[HSEsol] sulvanite Cu₃NbSe₄ (space group P4̄3m): computed smallest direct gap = 2.714 eV; vs experiment: smallest direct gap 2.45 eV (powder, optical absorption)
[PBE+D3] AlSb (space group F4̄3m), +3% axial strain along [110] at fixed cross-section: computed smallest direct gap = 1.055 eV; vs experiment: unstrained AlSb (F-43m): smallest direct gap 2.27 eV (300 K)
[PBE0] TiSi₂O₆ (space group C2): computed smallest direct gap = 6.679 eV
[HSE06@PBE] wurtzite ZnSe (space group P6₃mc): computed smallest direct gap = 2.356 eV; vs experiment: band gap 2.8 eV (wurtzite, 300 K, direct)
[LDA] Cd3Hg2Te5 (space group I-4m2) (remark: doubtful: the gap is so narrow that the bands may be crossed or inverted): computed smallest direct gap = 0.129 eV
[HSE06@PBE] (110) chalcopyrite AgInS₂ surface (space group I4̄2d), t_film = 4.2 Å: computed smallest direct gap = 3.131 eV; vs experiment: bulk AgInS2 (chalcopyrite, I-42d): band gap 1.87 eV (direct)
[PBE+D3(BJ)] (100) In₂GaP₃ surface (space group I4̄m2), t_film = 4.1 Å: computed smallest direct gap = 1.517 eV
[GW (G0W0 from PBE)] cubic K₃Sb: computed smallest direct gap = 1.436 eV; vs experiment: band gap 1.4 eV (cubic, p-type)
[HSE06@PBE] InGa₃Al₃Sb₇ (space group Cm): computed smallest direct gap = 1.151 eV
[GW (G0W0 from PBE)] B1 NaCl, +0.75% isotropic strain within the (001) plane: computed smallest direct gap = 8.034 eV; vs experiment: unstrained NaCl (rocksalt, Fm-3m): band gap 8.4 eV (80 K, direct, Γ15(3/2)-Γ1 interband threshold, optical absorption)
[PBE] B-Ta₂O₅: computed smallest direct gap = 3.402 eV; vs experiment: Ta2O5 (Amm2): band gap 4.0 eV (powder, diffuse reflectance)
[PBEsol] cubic Na₂S: computed smallest direct gap = 2.431 eV
[HSE06@PBE] GeC (space group R-3m), +2.4% uniaxial strain along [0001]: computed smallest direct gap = 2.688 eV
[WC] Sc2InGaO6 (space group P-3m1): computed smallest direct gap = 1.938 eV
[GLLB-SC] AlBN₂ (space group Pmmn), under an applied pressure of 1.5 GPa: computed smallest direct gap = 5.912 eV
[HSE06] GaBAs₂ (space group P4̄m2), +2.4% biaxial strain in (001), no Poisson relaxation: computed smallest direct gap = 1.360 eV